[a hybrid's calculation of manganese's light (HSE06 ΔSCF on r2SCAN+U's structure, scaled to measurement)] strontium zinc tungstate (Sr2ZnWO6) (space group P2_1/c, No. 14) (remark: relaxed in a mixed state, so perhaps too high): luminescence energy of divalent manganese = 1.481 eV